{"formula": "NaTl-type CdLi", "xc": "PET-OMAD-S (machine-learned potential)", "bulk modulus [GPa]": 42}
{"formula": "NNb", "sg": "I4₁md", "expt.": "NNb (hexagonal epsilon-NNb, P63/mmc): bulk modulus = 360 GPa (powder, synchrotron XRD in diamond-anvil cell)", "xc": "PET-OMAD-S (machine-learned potential)", "bulk modulus [GPa]": 294}
{"formula": "Ge₃La₂Na₃Y", "sg": "Amm2", "xc": "r²SCAN", "bulk modulus [GPa]": 49}
{"formula": "ILiO₃", "sg": "P6₃", "expt.": "bulk modulus = 33.5 GPa", "xc": "PBEsol", "bulk modulus [GPa]": 39}